Calculated properties

Within PET-MAD-S 1.6 (machine-learned potential), AlGaCu2O4 [P-3m1] ((0001) biaxial strain, ε = +0.8%) is found to have a mean atomic volume of 10.6 Å3/atom.
Within r2SCAN meta-GGA, TiTl2O3 [P21/m] is found to have a mean atomic volume of 20.0 Å3/atom.
TiNaO2 [Pmmn] was studied in r2SCAN meta-GGA, where its mean atomic volume equals 10.6 Å3/atom.
RhMo2B2 [Immm] was studied in r2SCAN meta-GGA, where its mean atomic volume equals 11.1 Å3/atom.
Within DFT (PBEsol), MAX-phase GaNb2C ((11-20) biaxial strain, ε = +2.4%) is found to have a mean atomic volume of 14.6 Å3/atom.
MgGeN2 [I-42d] was studied in r2SCAN meta-GGA, where its mean atomic volume equals 11.7 Å3/atom.
mcbirneyite (V2Cu3O8) was studied in r2SCAN+U, where its mean atomic volume equals 11.9 Å3/atom. Experimentally, it has a volume of 11.98 Å³/atom (diffraction).
Within r2SCAN+U, MoLiO2 [I41/amd] is found to have a mean atomic volume of 9.9 Å3/atom.
Pd2Nb [Immm] (at p = 12 GPa) was studied in r2SCAN meta-GGA, where its mean atomic volume equals 14.8 Å3/atom.
Within r2SCAN+rVV10, SrLiKI4 [P21/m] is found to have a mean atomic volume of 38.5 Å3/atom.
Within r2SCAN meta-GGA, SnPt2 [Pnma] is found to have a mean atomic volume of 17.4 Å3/atom.
Within revTPSS, ε-TeI4 (remark: it relaxed far from the starting structure) is found to have a mean atomic volume of 64.7 Å3/atom.
Within DFT (PBEsol), wurtzite-derived Zn2PN3 (ε_[100] = -2.4%, uniaxial) is found to have a mean atomic volume of 10.3 Å3/atom.
CsCu2VBr8 [C2/m] was studied in r2SCAN+rVV10, where its mean atomic volume equals 29.6 Å3/atom.
Hf4CO [I41md] was studied in MACE-MPA-0 (machine-learned potential), where its mean atomic volume equals 15.8 Å3/atom.
GaRbTe2 [I-42d] was studied in HSE06+D3, where its mean atomic volume equals 34.7 Å3/atom.